DFT results

According to rSCAN, HfGeO4 (space group C2/m) has a harmonic mean of the directional hole effective masses of 2.342 mₑ.
As measured, unstrained ZrN (Fm-3m) has an electron–phonon coupling constant of 0.6266 (by McMillan's formula). As measured, unstrained ZrN (NaCl type, Fm-3m) has a resistivity of 13.6 μΩ cm (298 K). At the r²SCAN level, B1 zirconium nitride (-1% (001) biaxial strain) shows a lowest q = 0 optical phonon frequency ν_opt (minus sign if imaginary) of 477.7 cm⁻¹, a phonon-limited basal-plane resistivity at 300 K of 13.01 μΩ cm, a phonon contribution to the c-axis resistivity at 300 K of 15.28 μΩ cm, an e-ph coupling constant of 0.827 and a 300 K electron mean free path of 5.010 nm.
According to HSE06@PBE, Zn₂HfSnO₆ (space group R3, #146) (+1.6% biaxial strain in (10-10), no Poisson relaxation) has a calculated band gap of 4.11 eV.
At the revPBE level, ScP₂ (space group P6/mmm, #191) shows an atomic volume of 17.1 Å^3/atom.
At the r²SCAN level, Sn2Si2CGe3 (space group Pmm2) shows a lattice parameter a of 3.931 angstrom, a lattice parameter b of 7.798 angstrom, a length of lattice vector c of 5.557 angstrom, a crystallographic density Dx of 5.103 g/cm3, a mean NN distance of 2.249 angstrom and an average distance from Sn to its 2 nearest neighbors of 2.434 angstrom.
At the GGA-PBE level, LiInF₂ (space group P4/mmm, #123) shows a calculated band gap of 0.78 eV.
At the MACE-MPA-0 (machine-learned potential) level, D022 vanadium trialuminide (uniaxially strained by -0.8% along [110]) shows a total energy per atom referenced to zero strain of 0.809 meV atom⁻¹ and a uniaxial normal stress (compression negative) of -2.304 GPa.
Measurements on OsAsS (P21/c) find a density of 10.07 g/cm³ (arsenopyrite type, 298 K, X-ray density). According to GGA-PBEsol, osarsite (OsAsS) has a crystallographic density Dx of 10.19 g/cm3.
At the r²SCAN level, NaSi(CN₂)N (space group Pbca, #61) shows a crystallographic density Dx of 2.28 g/cm3, an energy above the convex hull of competing phases of 18 meV atom⁻¹ and a cohesive energy of 5.34 eV/atom.
Experimentally, LaNi2P2 (I4/mmm) has a resistivity of 152 μΩ cm (polycrystal, 300 K, four-probe ac). At the GGA-PBEsol level, LaNi2P2 (space group I4/mmm) shows a phonon-limited basal-plane resistivity at 300 K of 28.09 μΩ cm, a phonon contribution to the c-axis resistivity at 300 K of 17.10 μΩ cm, an e-ph coupling constant of 0.335 and a 300 K electron mean free path of 7.862 nm.
At the GGA-PBE level, CsCl-type RhIn shows a density of electronic states g(E) within roughly 0.2 eV on either side of the Fermi level of 0.575 states/eV per atom and a mean Fermi speed of 3.765 10⁵ m/s.
At the HSE06 with spin-orbit coupling level, defect chalcopyrite HgAl₂Te₄ shows a proportion of conduction band edge spin polarization along one axis, HSE06 hybrid functional of 50 %, an overall uniaxial spin fraction at the conduction band minimum in HSE06 of 50 %, a HSE06 VBM valley splitting of 0.000 meV and a difference between the minimum direct gap and the fundamental gap (HSE06+SOC) of 0.05 eV.